First-principles data

We ran GW (G₀W₀@PBE) on magnesium silicon nitride (space group P3m1, trigonal) and found that its calculated E_g^dir is 3.015 eV. In experiments on MgSiN2 (Pna21), the smallest direct gap is 6.35 eV (film, optical transmittance).
We ran LDA on a two-dimensional structure of gallium(II) sulfide (in-plane ε_xx = ε_yy = +1.5%) and found that its calculated E_g^dir is 1.988 eV.
When SnZnO2 (space group Cmc21) is calculated with GW (G₀W₀@PBE), the calculated E_g^dir is 1.953 eV.
When ordered Sc0.5In0.5N (space group I-42d, tetragonal) is calculated with rev-vdW-DF2, the calculated E_g^dir is 2.236 eV.
We ran GW (G₀W₀@LDA) on InGa2P3 (space group P3m1, trigonal) (biaxially strained by -1.2% in the (11-20) plane) and found that its calculated E_g^dir is 1.425 eV.
When cooperite (platinum monosulfide) (under an applied pressure of 12 GPa) is calculated with GW (G₀W₀@PBE), the calculated E_g^dir is 0.853 eV. Measurements on PtS (P42/mmc) at ambient pressure find a band gap of 0.64 eV (thermal gap).
When layered LiRhO2 (space group R-3m, rhombohedral) (+1.6% uniaxial deformation along [11-20]) is calculated with GGA-PBEsol, the calculated E_g^dir is 1.384 eV.
When rock-salt MgS (space group Fm-3m) is calculated with GGA-PBEsol, the calculated E_g^dir is 3.707 eV.
When ZnGa2O4 (space group Fd-3m) (on the lattice of ZnAl2O4) is calculated with GGA-PBEsol, the calculated E_g^dir is 3.338 eV.
We ran TASK on BeTe (space group F-43m) (at 2 GPa) and found that its calculated E_g^dir is 4.659 eV. In experiments on BeTe (zinc blende, F-43m) at ambient pressure, the smallest direct gap is 4.1 eV (300 K, optical reflection).
When vacancy-ordered double perovskite rubidium hexachloroplatinate(IV) is calculated with HSE06@PBE, the calculated E_g^dir is 3.227 eV.
When cubic aluminum arsenide (biaxially strained by -0.8% in the (110) plane) is calculated with WC, the calculated E_g^dir is 1.958 eV. In experiments on unstrained AlAs (cubic, F-43m), the smallest direct gap is 2.95 eV.
When a two-dimensional structure of Cd2AsBr is calculated with HSE, the calculated E_g^dir is 0.628 eV.
We ran HSE06@PBE on rutile stannic oxide (biaxially strained by +1.5% in the (001) plane) and found that its calculated E_g^dir is 2.598 eV. In experiments on unstrained SnO2 (rutile, P42/mnm), the band gap is 3.7 eV (0 K).
When HfSiC2 (space group P3m1, trigonal) is calculated with B3LYP, the calculated E_g^dir is 2.564 eV.
We ran HSE06@PBE on 3C-silicon carbide (space group F-43m, cubic) (biaxially strained by +4.5% in the (110) plane) and found that its calculated E_g^dir is 5.015 eV. Measurements on unstrained SiC (3C, F-43m) find a smallest direct gap of 6.0 eV (298 K).
We ran PBE0@PBE on B2NP (space group P-4m2, tetragonal) (biaxially strained by -1% in the (001) plane) and found that its calculated E_g^dir is 2.786 eV.
When SrCaHfZrO6 (space group F-43m) (at 12 GPa) is calculated with HSE06@PBE, the calculated E_g^dir is 5.497 eV.
We ran PBE0@PBE on HfSiO4 (space group I41/amd) and found that its calculated E_g^dir is 8.638 eV.
When CuAu-ordered InGaP2 (space group P-4m2) is calculated with AM05, the calculated E_g^dir is 0.988 eV. In the lab, InGaP2 (alloy, F-43m) shows a band gap of 1.9 eV (295 K).
When hexagonal sodium antimonide (space group P63/mmc, hexagonal) is calculated with GGA-PBEsol, the calculated E_g^dir is 0.430 eV. As measured, it has a band gap of 1.1 eV (hexagonal, Na3As type, n-type).
We ran LDA on calcite-type scandium borate (in the InBO3 lattice) and found that its calculated E_g^dir is 4.072 eV.
We ran HSE06@PBE on zincblende indium(III) phosphide (under an applied pressure of 6 GPa) and found that its calculated E_g^dir is 1.801 eV. Measurements on InP (zincblende, F-43m) at ambient pressure find a band gap of 1.42 eV (direct).
We ran HSE06@PBE on Li2O (space group Fm-3m) (at 6 GPa) and found that its calculated E_g^dir is 7.616 eV.
When antifluorite sodium sulphide (space group Fm-3m, cubic) (under an applied pressure of 6 GPa) is calculated with GW (G₀W₀@PBE), the calculated E_g^dir is 4.879 eV.
We ran HSE06@PBE on germanium carbide (space group R-3m, rhombohedral) (biaxially strained by -1.2% in the (0001) plane) and found that its calculated E_g^dir is 2.954 eV.
When 3R-tungsten disulphide is calculated with HSE06@PBE, the calculated E_g^dir is 2.400 eV. As measured, it has a smallest direct gap of 2.06 eV (3R, 77 K, A exciton transition energy, exciton binding not added).
We ran GGA-PBE on HfTi2O6 (space group C222, orthorhombic) (in the GeTi2O6 lattice) and found that its calculated E_g^dir is 4.192 eV.
We ran GGA-PBE on tetragonal PTO (space group P4mm, tetragonal) (biaxially strained by +2% in the (001) plane) and found that its calculated E_g^dir is 1.966 eV.
When rhombohedral aluminium carbide is calculated with rSCAN, the calculated E_g^dir is 2.362 eV.
When Ge3Si7 (space group Cm) is calculated with PBE0@PBE, the calculated E_g^dir is 2.055 eV.
When zincblende beryllium selenide (under an applied pressure of 12 GPa) is calculated with GGA-PBEsol, the calculated E_g^dir is 4.894 eV. In experiments on BeSe (zincblende, F-43m) at ambient pressure, the smallest direct gap is 5.5 eV (direct gap at zone centre).